Simulation summary

We ran DFT (r2SCAN) on BaSrTi2O6 (space group P4/mmm) and found that its mean electron mass is 0.71 electron masses.
We ran DFT (r2SCAN) on interstitial Fe in InGaO2 (space group R-3m) and found that its volume that one added Fe atom takes up is 23.3 Å³ and its change of the cell's net moment with one Fe atom added is 3.32 μB.
When Sr3Ga2As4 (space group C2/c) is calculated with r2SCAN+rVV10 and r2SCAN, the electron Frohlich coupling is 0.746, the electron polaron binding is 17 meV, the electron polaron mass is 0.39 m_e, the hole Frohlich coupling is 0.695, the hole polaron binding is 16 meV and the hole polaron mass is 0.32 m_e.
When Rb6OsF12 (space group R-3) is calculated with DFT (r2SCAN), the mean Bader basin volume (Rb) is 27.5 Å³, the mean Bader basin volume (Os) is 10.6 Å³ and the mean Bader basin volume (F) is 18.6 Å³.
When Ge on N's site in MgGeN2 (space group I-42d) is calculated with r2SCAN with HSE06 band edges, the transition level above valence band (+3/+1) is 0.90 eV, the transition level below conduction band (+3/+1) is 3.06 eV, the transition level above valence band (+1/0) is 1.61 eV, the transition level below conduction band (+1/0) is 2.35 eV, the transition level above valence band (0/-1) is 2.79 eV and the transition level below conduction band (0/-1) is 1.17 eV.
We ran DFT (r2SCAN) on L21 Ni₂TiIn and found that its strongest Raman line is 112 cm-1.
When monoclinic lanthanum cobalt platinum oxide (La₂CoPtO₆) (space group P2₁/c) is calculated with r2SCAN+U, the rms displacement along one axis at 0 K (La) is 0.034 Å, the rms displacement along one axis at 0 K (Co) is 0.039 Å, the rms displacement along one axis at 0 K (Pt) is 0.026 Å and the rms displacement along one axis at 0 K (O) is 0.057 Å.
When the Sb_B defect in cubic boron monoarsenide (1 in 27) is calculated with hybrid DFT (HSE06), the calculated widest gap near the Fermi level is 1.232 eV and the calculated gap between filled and empty levels is 0.000 eV. Experimentally, undoped BAs (cubic (zinc blende), F-43m) has a band gap of 1.82 eV (single crystal, 300 K, UV-visible absorption).
We ran r2SCAN+rVV10 on orthorhombic Ba₁₁InSb₂As₇ (space group Iba2) and found that its density is 5.43 g/cm³, its energy above competing phases is -3 meV/atom and its cohesive energy is 3.90 eV/atom.
When tetragonal Ta-V-Rh-Ir compound TaVRhIr (space group I4̄m2) is calculated with DFT (r2SCAN), the field gradient Vzz (V) is -0.38 ×10²¹ V/m² and the field gradient's asymmetry (V) is 0.88.
When electron transport in tetragonal hafnium(IV) silicate (space group I4₁/amd) is calculated with PBEsol on HSE06 bands, the drift mobility at 300 K is 6.5 cm²/(V s), the weighted mobility at 300 K is 180 cm²/(V s), the diffusion coefficient at 300 K is 0.17 cm²/s, the momentum relaxation time at 300 K is 7.8 fs, the acoustic branches share of resistance to nearest 5 percent is 5 and the conductivity mass at 300 K is 2.1 m_e.
We ran r2SCAN+rVV10 on rhombohedral zinc manganese chromium telluride (ZnMnCrTe₃) (space group R3m) and found that its density is 6.09 g/cm³, its energy above competing phases is 126 meV/atom, its cohesive energy is 3.11 eV/atom and its states at Fermi level is 0.41 per eV per atom.
When Mg16IrAl12 (space group Cm) is calculated with DFT (r2SCAN), the states at the Fermi level is 0.34 per eV per atom.
We ran r2SCAN with HSE06 band edges on S on F's site in BaHfF6 (space group Cmme) (site 8m at 0 0.07 0.16, in the growth that favours it most) (remark: further charges may be stable) and found that its formation energy with Fermi level at valence band top (charge +3) is -8.47 eV, its formation energy with Fermi level at valence band top (charge +2) is -4.89 eV, its formation energy with Fermi level at valence band top (charge +1) is -1.46 eV, its formation energy with Fermi level at valence band top (charge 0) is 2.62 eV and its formation energy with Fermi level at valence band top (charge -1) is 7.24 eV.
We ran hybrid DFT (HSE06) on Si_Zr–Al_Zr in m-zirconium oxide and found that its transition level above valence band (0/-1) is 1.04 eV and its transition level below conduction band (0/-1) is 4.17 eV.
When cubic titanium indium boride (Ti₃InB) (space group Pm3̄m) is calculated with DFT (r2SCAN), the lowest optical phonon at the zone centre (negative if imaginary) is 154.2 cm⁻¹.